First-principles data

Pb2TeSe (Ima2), on the lattice of In2TeSe | DFT-HSE06 | calculated electronic band gap 0.0 eV; vs lab value: unstrained PbSe0.5Te0.5 (alloy, Fm-3m): band gap = 0.3 eV (300 K, optical gap)
monoclinic C40H16Br2N8O2 (C2) | r²SCAN+rVV10 shifted to the HSE06 gap | long-wavelength refractive index 1.94 | optical permittivity ε_opt 3.76 | index of refraction n for 589 nm light 1.97 | double refraction at long wavelengths 0.407 | birefringence at 589 nm 0.770 | direct absorption edge (α = 1 μm⁻¹) 1.69 eV
C16 Zr2Ni (I4/mcm) | DFT-HSE06 | total magnetic moment per atom 0.0 μ_B/atom
triclinic C17H11FN4O3S2 (P-1) | r²SCAN+rVV10 | energy above the convex hull 365 meV per atom | cohesive energy 5.12 eV/atom | crystal density 1.62 g/cm^3
orthorhombic BaSbO(BO3) (Pnma), vacant O site (Va_{O}), site 4c at 0.41 0.25 0.58, in the growth that favours it most | r²SCAN with HSE06 band edges (remark: further charges may be stable) | charge-state +2 formation energy (E_F at the VB maximum) -3.60 eV | charge-state +1 formation energy (E_F at the VB maximum) -0.99 eV | charge-state 0 formation energy (E_F at the VB maximum) 1.30 eV
tetragonal Ho4GaSe3 (I4/mmm) | r²SCAN+rVV10 | hyperbolic window width ΔE 0.00 eV | CIELAB chroma 7 | L* 68 | CIELAB a* 3 | CIELAB yellow-blue coordinate b* 6 | smallest principal plasma frequency ħω_p 3.01 eV
C17H11BrN2 (P-1) | r²SCAN+rVV10 | energy above the convex hull 252 meV per atom | cohesive energy 5.37 eV/atom | crystal density 1.71 g/cm^3
monoclinic CaY3Pt4 (Pm) | DFT-r2SCAN | single-crystal elastic constant C11 150 GPa | single-crystal elastic constant C12 92.1 GPa | single-crystal elastic constant C13 67.3 GPa | single-crystal elastic constant C22 145 GPa | single-crystal elastic constant C23 87.1 GPa | single-crystal elastic constant C33 119 GPa
rhombohedral Rb2NaSc3F12 (R-3m) | DFT-HSE06 | calculated minimum direct energy gap 8.41 eV | calculated energy gap including spin-orbit interaction 8.33 eV
hexagonal HfMnSi (P-62m) | DFT-r2SCAN | interband part of Im ε(ω) at a photon energy of 3 eV 13 | interband part of Im ε(ω) at a photon energy of 5 eV 8.6
orthorhombic SrPdBi (Pnma) | r²SCAN+rVV10 | electric field gradient V_zz at Sr 0.87 ×10²¹ V/m² | (V_xx − V_yy)/V_zz at the Sr site 0.19 | Sr NQCC (absolute value) 6.38 MHz | maximum strontium nuclear quadrupole resonance (NQR) frequency 1.06 MHz | electric field gradient V_zz at Pd 3.39 ×10²¹ V/m² | (V_xx − V_yy)/V_zz at the Pd site 0.37
orthorhombic Ba2Nb2TeO10 (Pbca) | r²SCANh | enthalpy of formation -2.7 eV/atom
cubic VN(100)/orthorhombic As2O5(100) junction | r²SCAN+rVV10 (remark: this method failed a lab check: work of separation) | separation work 2.26 J m-2
tetragonal Pt4GaSi (P4/mmm) | DFT-r2SCAN | mean atomic volume 16 Å³/atom
YSc3Se6 (P21/m), N on Se's site, site 2e at 0.45 0.25 0.11 | DFT-HSE06 | (0/1−) thermodynamic transition level above the valence band edge 0.03 eV | (0/1−) thermodynamic transition level below the conduction band edge 1.14 eV
MnPt4CoNi3 (Imm2), +3% biaxial strain in the (001) plane, other dimensions held | DFT-PBEsol | total magnetic moment per atom 0.9 μ_B/atom
double perovskite La2CuIrO6 (P2_1/c) | DFT-r2SCAN | crystal density 8.32 g/cm^3
monoclinic CuCd2GaS4 (Cm), at 300 K | DFT-r2SCAN | phonon thermal conductivity along the a axis 2.3 W m-1 K-1 | κ_L along b 3.0 W m-1 K-1 | κ_L,c 1.9 W m-1 K-1
tetragonal LaCo2B2 (I4/mmm) | DFT-r2SCAN | L* 74 | CIE a* 1 | CIE 1976 b* coordinate 7 | chroma C* 7
rhombohedral Sr3HoRhO6 (R-3c), at 300 K | DFT-r2SCAN | wavenumber below which modes carry 50% of the heat in a polycrystal with 100 nm grains 81 cm-1 | wavenumber below which modes carry 90% of the heat in a polycrystal with 100 nm grains 198 cm-1
monoclinic YRuO4 (P2_1/c) | DFT-PBEsol | enthalpy of formation -2.1 eV/atom
monoclinic Rb3AcU2Te6 (C2/m) | DFT-HSE06 | calculated electronic band gap 1.0 eV
monoclinic MgAg8Au2 (C2/m) | DFT-r2SCAN | interband part of Im ε(ω) at a photon energy of 3 eV 3.2 | interband part of Im ε(ω) at a photon energy of 5 eV 3.9
berthierite (FeSb2S4) (Pnma), at 300 K | DFT-r2SCAN | wavenumber below which modes carry 50% of the heat in a polycrystal with 100 nm grains 44 cm-1 | wavenumber below which modes carry 90% of the heat in a polycrystal with 100 nm grains 105 cm-1
monoclinic Pb3SnSeSTe2 (Pm), Pm order with 40% unlike pairs | WC (remark: doubtful: it includes the strain energy of another functional's geometry) | enthalpy of formation -0.5 eV/atom
trigonal KTlPtF6 (P-31c) | DFT-r2SCAN | electric field gradient V_zz at F 21.1 ×10²¹ V/m² | (V_xx − V_yy)/V_zz at the F site 0.05
orthorhombic Rb2LiAlBi2 (Ibam) | HSE06+SOC | ratio of a-axis electrical conductivity to relaxation time at room temperature without doping 3.1e-05 ×10¹⁸ per Ω m s | ratio of a-axis electrical conductivity to relaxation time at 600 K without doping 0.016 ×10¹⁸ per Ω m s | ratio of a-axis electrical conductivity to relaxation time at 900 K without doping 0.17 ×10¹⁸ per Ω m s | undoped electrical conductivity over relaxation time along the b axis at 600 K 0.0080 ×10¹⁸ per Ω m s | undoped electrical conductivity over relaxation time along the b axis at 900 K 0.054 ×10¹⁸ per Ω m s
CsCrVI6 (P312) | r²SCAN+U+rVV10 shifted to the HSE06 gap | calculated E_onset − E_g 0.03 eV | direct absorption edge (α = 10 μm⁻¹) 2.49 eV | linear absorption coefficient (direct transitions, 589 nm) 1.2 per μm | theoretical maximum power conversion efficiency of a 0.5 μm thick solar cell from direct absorption 22.9 %
trigonal SrYInCl6 (P-31c) | r²SCAN+rVV10 | energy above the convex hull 60 meV per atom | cohesive energy 4.22 eV/atom | crystal density 2.89 g/cm^3
trigonal KLiMnBr6 (P312) | r²SCAN+U+rVV10 | energy above the convex hull 121 meV per atom | crystal density 3.56 g/cm^3
tetragonal CaRhN (P4/mmm) | DFT-r2SCAN | hyperbolic spectral bandwidth Δ(ħω) 0.00 eV | average interband contribution to Im(ε) in the 800–2500 nm range 12
orthorhombic Rb2BeSiSe4 (Fddd) | r²SCAN+rVV10 shifted to the HSE06 gap | n_a(589 nm) 2.21 | RI at 589 nm (along b) 2.09 | n_c(589 nm) 2.08